With DFT-r2SCAN, we obtain for a (101̄0)-oriented Ni₆Cu₃Sn₂Sb surface (space group P3̄m1, trigonal) (3.6 Å thick film) a mean distance to the nearest neighbour of 2.397 Å, a distance between the film's outermost nuclei of 2.825 Å and a shortest distance between two atoms of 2.286 Å.
Calculations on skippenite (Bi₂Se₂Te) (space group R3̄m, rhombohedral) with HISS+SOC (remark: doubtful: the result may have an error that comes from the set-up or the analysis) yield a computed widest gap near the Fermi level of 0.903 eV. Measurements on Bi2Se2Te (alloy, R-3m) find a band gap of 0.25 eV (ARPES at 10-80 K).
With rVV10, we obtain for Mo3S2SeTe3 (space group Cm) (at 2 GPa) a lowest optical phonon at the zone centre (negative if imaginary) of 77.93 cm⁻¹.
Calculations on C₁₂H₁₂CuN₂O₆S (space group C2/c, monoclinic) with r2SCAN+rVV10 yield a bulk modulus of 21 GPa.